a hydrogen-like model (on r2SCAN's band mass) gives Na at an interstitial site (Na_i) in orthorhombic SrZn2O3 [No. 71] (remark: a hydrogen-like estimate) a defect's donor level, below the conduction-band bottom of 0.01 eV and a defect's deepest level, from the nearer band edge of 0.01 eV. r2SCAN+SOC predicts that C12H9ClN4O3 [Cc] has a valence spin splitting of 0.00 meV and a conduction spin splitting of 0.00 meV. r2SCAN+rVV10 with HSE06 band edges gives rhombohedral Bi3Se4 (0001)/ilmenite-type CaSnO3 (0001) (remark: this method failed a lab check: a barrier's change between two metals on one substrate) an electron barrier of 3.32 eV and a hole barrier of 1.48 eV. r2SCAN+rVV10 gives amorphous B56Si44 oxynitride with 6% N (remark: a learned potential made the glass) an electronic dielectric constant of 2.24 and a static dielectric constant of 3.78. PBEsol predicts that cubic BaPdGe [No. 198] has a Poisson's ratio (Hill average) of 0.354, a longitudinal speed of sound in a polycrystal of 3.644 km/s, a transverse speed of sound in a polycrystal of 1.730 km/s and an elastic Debye temperature of 197.0 K. r2SCAN predicts that rhombohedral SrPd3 [No. 166] has a mean Bader charge (Sr) of 1.37 e and a mean Bader charge (Pd) of -0.46 e. r2SCAN+rVV10 gives K4Ta2S11 [P-1] a mean Bader charge (K) of 0.84 e, a mean Bader charge (Ta) of 2.13 e and a mean Bader charge (S) of -0.69 e. r2SCAN predicts that orthorhombic IrAsSe [No. 29] has a gap slope with pressure of -3.9 meV/GPa, a calculated gap slope with log volume of 0.65 eV, a calculated least direct gap slope with log volume of -3.96 eV and a hydrostatic bulk modulus of 166 GPa. MGGAC gives Ag2B2Te2SSe [C2] an electron effective mass of 0.32 electron masses. r2SCAN+rVV10 gives a neutral O-site vacancy (V_O) in trigonal Pu(HPO3)2 [No. 164] (O-rich) a unrelaxed formation energy of 5.00 eV and a change of net moment of 0.0 μB. r2SCAN+rVV10 gives 119Sn Mössbauer spectroscopy of orthorhombic K2InSn2Cl7 [No. 44] an isomer shift against CaSnO3 or SnO2 (Sn) of 3.85 mm/s, a quadrupole splitting (Sn) of 1.16 mm/s, a field gradient Vzz (Sn) of -13.9 ×10²¹ V/m² and a field gradient's asymmetry (Sn) of 0.06. the study of a defect (r2SCAN, against HSE06's band edges) predicts that H at an interstitial site (H_i) in orthorhombic Ga3Al4SbAs6 [No. 44] has a defect's formation energy in mid-gap, under the growth that favours it of 1.55 eV. r2SCAN gives triclinic Bi23RuO37 [No. 1] a magnetic moment of 0.0 μB per atom. r2SCAN gives tetragonal La2Sc2Si2C [No. 139] an electrons per atom (filled shells, La 5d) of 2.0, an electrons per atom (filled shells, La 4f) of 0.1, a band centre from the Fermi level (filled shells, La 4f) of -1.58 eV, an electrons per atom (filled shells, Sc 3d) of 1.7, an electrons per atom (filled shells, Si 3p) of 3.2 and a band centre from the Fermi level (filled shells, Si 3p) of -1.71 eV. r2SCAN gives hexagonal Ti3MnCu2Al3 [No. 189] an absorption of a small sphere in water (400 to 700 nm) of 13 μm²/μm³ and an absorption of a small sphere in water (700 to 1350 nm) of 3.4 μm²/μm³. HSE06 gives rhombohedral Cs2K2ZnBi2 [No. 166] a lowest optical phonon at the zone centre (negative if imaginary) of 18.92 cm⁻¹. WC predicts that orthorhombic iron monoaluminide (FeAl) [No. 62] has a magnetic moment of 0.9 μB per atom. r2SCAN+rVV10 gives a-Ga11Ge31Se48Te10 (remark: a learned potential made the glass; its conductivities tend to be high) a Cahill-Pohl minimum thermal conductivity at 300 K of 0.33 W/(m K), a Cahill-Pohl minimum thermal conductivity at high temperature of 0.33 W/(m K), a longitudinal speed of sound of 2.61 km/s and a transverse speed of sound of 1.46 km/s. PBEsol on HSE06 bands gives holes in spinel ZnGa2O4 [Fd-3m] (remark: The mobility isn't shown to be converged with the carriers' mesh of wavevectors; Its two meshes differ by a factor of 1.5 or more, so the mobility and what follows from it may be far off; The power factor isn't converged with the carriers' mesh of wavevectors) a drift mobility at 300 K of 9.7 cm²/(V s), a weighted mobility at 300 K of 410 cm²/(V s), a diffusion coefficient at 300 K of 0.25 cm²/s, a momentum relaxation time at 300 K of 11 fs, a conductivity mass at 300 K of 1.9 m_e and a density of states mass of all valleys at 300 K of 12 m_e. a hybrid's calculation of manganese's light (HSE06 ΔSCF on r2SCAN+U's structure, scaled to measurement) predicts that monoclinic KMgZrF7 [No. 14] has an energy of Mn²⁺'s emission of 2.24 eV. r2SCAN predicts that orthorhombic Ca2Ga2Sn2O9 [No. 60] has an energy above hull of 0.0 meV/atom, a cohesive energy of 5.17 eV/atom, a density of 5.26 g/cm³ and a formation energy with spin-orbit coupling of -2.375 eV/atom. r2SCAN predicts that the tetragonal HfTi2Pd4Sb4 (110) surface [No. 121] (Pd-terminated, with Ti2Sb2 beneath, from the bulk band edges) has a surface electron affinity of 3.8 eV. r2SCAN-L gives cubic WIrCoCu [No. 216] a density of states within about 0.2 eV of the Fermi level of 0.511 states/eV per atom, a mean Fermi velocity of 3.033 10⁵ m/s, a spin polarisation near the Fermi level of 75.37 % and a largest spin moment on one atom of 1.123 μB. r2SCAN gives rhombohedral CdGa4P4S [No. 160] (600 K) a lattice thermal conductivity (a) of 12 W/(m K), a lattice thermal conductivity (b) of 12 W/(m K) and a lattice thermal conductivity (c) of 4.6 W/(m K).